First-principles data

1. monoclinic FeCsF3 in C2/c: r²SCAN+U density 4.43 g/cm³, energy above competing phases 39 meV/atom
2. tetragonal RuCeGe in P4/nmm: r2SCAN density 8.25 g/cm³, energy above competing phases 13 meV/atom, cohesive energy 5.44 eV/atom, states at Fermi level 1.12 per eV per atom
3. cubic InP in F-43m, +1.5% biaxial strain in the (111) plane: PBEsol volume 26 Å³/atom; vs measured: unstrained InP (F-43m): volume 25.27 Å³/atom (diffraction)
4. cubic Al2IrLi in Fm-3m: LDA energy of formation -0.7 eV/atom
5. monoclinic IrRh in C2/m: r2SCAN energy of formation 0.0 eV/atom
6. NbW3 in P4/mmm: r2SCAN volume 16 Å³/atom
7. orthorhombic Ru4CaP4 in Cmmm: r²SCAN+rVV10 energy of formation -0.8 eV/atom
8. hexagonal Nb2WCN2 in P-6m2: SevenNet-l3i5 (machine-learned potential) volume 11 Å³/atom
9. CsCl-type CdLa in Pm-3m: PET-OMAD-S (machine-learned potential) volume 29 Å³/atom; vs measured: volume 29.89 Å³/atom (diffraction)
10. orthorhombic Ga3Re in Pnma: r2SCAN root-mean-square Fermi velocity 3.20 10⁵ m/s
11. cubic LiK2SbI6 in Fm-3m: LDA (remark: doubtful) hole mass (harmonic mean over directions) 0.719 m_e
12. cubic BiAlTh2 in Fm-3m: r2SCAN energy of formation -0.2 eV/atom